Simulation summary

Formula & Space group & Method & Remark & Result & experiment \\
\hline
SnFe$_{5}$ & No. 164 & r²SCAN & - & largest atomic moment 2.87 μB; magnetisation 1.93 T; size of the spin polarisation at Fermi level 36 %; lead of parallel spins over the best other order 70 meV per magnetic atom & - \\
CaCrF6 & R-3 & r2SCAN+U & the magnetic order is undecided & largest atomic moment 1.63 μB; magnetisation 0.20 T; lead of parallel spins over the best other order 0.0 meV per magnetic atom & - \\
MnTi$_{5}$Sb$_{2}$ & No. 140 & r²SCAN & - & largest atomic moment 2.62 μB; magnetisation 0.11 T; size of the spin polarisation at Fermi level 23 %; lead of parallel spins over the best other order 8 meV per magnetic atom & - \\
V$_{4}$MgO$_{10}$ & No. 2 & HSE & the magnetic order is undecided & largest atomic moment 0.73 μB; magnetisation 0.13 T; lead of parallel spins over the best other order 0.0 meV per magnetic atom & - \\
BiCu3Fe4O12 & Im-3 & r²SCAN & - & largest atomic moment 3.37 μB; lead of parallel spins over the best other order 18 meV per magnetic atom & - \\
inverse Heusler CoFe$_{2}$Si & - & r²SCAN & - & largest atomic moment 2.81 μB; magnetisation 1.42 T; size of the spin polarisation at Fermi level 13 %; lead of parallel spins over the best other order 126 meV per magnetic atom & saturation moment per atom 1.22 μB (polycrystal, 5 K, SQUID magnetometry at 5 T) \\
V$_{4}$O$_{5}$F$_{7}$ & No. 1 & r2SCAN+U & the magnetic order is undecided & largest atomic moment 0.77 μB; magnetisation 0.18 T; lead of parallel spins over the best other order 0.0 meV per magnetic atom & - \\
V$_{3}$O$_{5}$ & No. 2 & r2SCAN+U & - & largest atomic moment 1.53 μB; magnetisation 0.71 T & V3O5 (P2/c): ordered moment 0.67 μB (for V, 1.5 K, neutron powder diffraction) \\